Calculated properties

cobalt beryllium boride (Co4Be3B) (space group Im-3m), element: B
functional: PBEsol, harmonic
ratio of upper to lower edge frequency of the lowest phonon band gap (PBEsol, 1 if no gap): 1.12
ZPE (PBEsol): 67.2 meV/atom
vibrational contribution to the entropy at T = 298 K from DFT-PBEsol: 139.2 J/(mol K)
PBEsol harmonic phonon heat capacity CV at 298 K: 152.8 J/(mol K)
mean vibration frequency ⟨ω⟩ of boron atoms with the PBEsol functional: 358 cm-1
single-axis r.m.s. vibration amplitude of boron at 298 K calculated with the PBEsol functional: 0.090 Å

neodymium rhenium silicide (NdRe6Si2) (space group I4/mmm)
functional: PBEsol, quasi-harmonic to first order, at constant pressure
molar heat capacity Cp at 300 K using the PBEsol functional: 211.5 J/(mol K)

CaGeSe2 (space group R-3m)
functional: PBEsol, harmonic
ratio of upper to lower edge frequency of the lowest phonon band gap (PBEsol, 1 if no gap): 1
ZPE (PBEsol): 23.4 meV/atom
vibrational contribution to the entropy at T = 298 K from DFT-PBEsol: 160.0 J/(mol K)

LiMgRhSn (space group F-43m)
functional: PET-OMAD-S (machine-learned potential)
lowest optical-branch frequency at the BZ center (negative for an imaginary mode): 146.9 cm-1
mean coefficient of linear thermal expansion at T = 300 K: 14.57 ppm/°C
Grüneisen constant γ at 300 K: 1.695
heat capacity Cp at 300 K: 92.60 J/(mol K)
entropy at 298.15 K: 120.44 J/(mol K)

calcium molybdenum tungsten oxide (Ca2MoWO8) (space group I-4)
functional: PET-OMAD-S (machine-learned potential)
mean coefficient of linear thermal expansion at T = 300 K: 13.15 ppm/°C
Grüneisen constant γ at 300 K: 1.298
heat capacity Cp at 300 K: 231.6 J/(mol K)
entropy at 298.15 K: 256.0 J/(mol K)

Nowotny–Juza lithium zinc phosphide (LiZnP), at 12 GPa
functional: DFT-PBEsol
lowest optical-branch frequency at the BZ center (negative for an imaginary mode): 290.7 cm-1
mean coefficient of linear thermal expansion at T = 300 K: 8.197 ppm/°C
Grüneisen constant γ at 300 K: 1.148
heat capacity Cp at 300 K: 61.95 J/(mol K)
entropy at 298.15 K: 63.36 J/(mol K)

lithium nickel oxide (LiNi3O4) (space group Cmmm)
functional: PBEsol, harmonic
ratio of upper to lower edge frequency of the lowest phonon band gap (PBEsol, 1 if no gap): 1
ZPE (PBEsol): 56.8 meV/atom
vibrational contribution to the entropy at T = 298 K from DFT-PBEsol: 156.0 J/(mol K)
PBEsol harmonic phonon heat capacity CV at 298 K: 164.8 J/(mol K)

LiNiAl2 (space group Fm-3m), element: Li
functional: PBEsol, harmonic, at constant volume
PBEsol harmonic phonon heat capacity CV at 298 K: 83.6 J/(mol K)

AlB2-type magnesium diboride (MgB2) (space group P6/mmm)
functional: DFT-PBEsol
lowest optical-branch frequency at the BZ center (negative for an imaginary mode): 344.3 cm-1
mean coefficient of linear thermal expansion at T = 300 K: 8.354 ppm/°C
linear thermal expansion coefficient perpendicular to the c axis at 300 K: 5.682 ppm/°C
linear thermal expansivity along c at 300 K: 13.70 ppm/°C
Grüneisen constant γ at 300 K: 1.299
heat capacity Cp at 300 K: 49.47 J/(mol K)
experiment: linear thermal expansion coefficient = 8.1 10⁻⁶/K, linear thermal expansion coefficient = 5.4 10⁻⁶/K (in the basal plane, 250 K, neutron powder diffraction), linear thermal expansion coefficient = 11.4 10⁻⁶/K (AlB2 type, along c, 298 K), heat capacity = 11.43 cal/(mol K) (293 K)

CsLuZn3Te5 (space group R3m)
functional: PBEsol, quasi-harmonic to first order, at constant pressure, with the electrons' part, if any
molar heat capacity Cp at 300 K using the PBEsol functional: 245 J/(mol K)

KNa3Al4Si4O16 (space group I-4)
functional: a learned potential, harmonic, on a structure that the potential relaxed and DFT didn't
MLIP ratio of the top to the bottom of the first phonon gap (1 if gapless): 1.04
vibrational zero-point energy calculated with a machine learning force field: 87.9 meV/atom
vibrational entropy at 298 K by a learned potential: 484 J/(mol K)

Ga3BAs4 (space group P-43m)
functional: PET-OMAD-S (machine-learned potential)
mean coefficient of linear thermal expansion at T = 300 K: 7.881 ppm/°C
Grüneisen constant γ at 300 K: 0.967
heat capacity Cp at 300 K: 179.84 J/(mol K)
entropy at 298.15 K: 239.12 J/(mol K)